Simulation summary

## rosiaite (PbSb₂O₆)
HSE06 results
computed minimum direct energy gap: 3.75 eV
computed Eg (with SOC): 3.21 eV
computed smallest same-k valence-to-conduction gap with SOC: 3.62 eV
expt.: optical gap 3.54 eV (taking the edge as indirect, at an unstated temperature, by diffuse reflectance, on a powder)

## Cs3TaSe4 (Pnma)
r2SCAN+rVV10 results
computed minimum direct energy gap: 2.76 eV
computed Eg (with SOC): 2.72 eV

## CaZrV₂O₇ (C2)
HSE06 results
computed minimum direct energy gap: 2.51 eV

## Ba₃Ga₂As₄ (C2/c)
HSE06 results
computed minimum direct energy gap: 1.46 eV
computed Eg (with SOC): 1.39 eV

## CrAmO6 (C2)
HSE06 results
computed minimum direct energy gap: 2.52 eV

## RaCaOsO₆ (P312)
HSE06 results
computed minimum direct energy gap: 2.39 eV
computed Eg (with SOC): 2.28 eV
computed smallest same-k valence-to-conduction gap with SOC: 2.28 eV

## FePa6Cl15 (I4/mmm)
r2SCAN+U+rVV10 results
computed minimum direct energy gap: 0.64 eV
computed Eg (with SOC): 0.47 eV

## Cu₂ZnF₈ (P2₁/c)
r2SCAN results
computed minimum direct energy gap: 1.04 eV

## SrSn2Se5 (Pbam)
HSE06 results
computed minimum direct energy gap: 0.89 eV
computed Eg (with SOC): 0.80 eV

## SrIn₂As₂ (P2/m)
HSE06 results
computed minimum direct energy gap: 0.82 eV

## Cu2ZnSiTe2S2 (C2)
r2SCANh results
computed minimum direct energy gap: 1.77 eV
computed Eg (with SOC): 1.68 eV
theoretical density: 5.12 g/cm^3
energy relative to competing phases: 45 meV per atom

## Y2Se3 (Fddd)
HSE06 results
computed minimum direct energy gap: 2.19 eV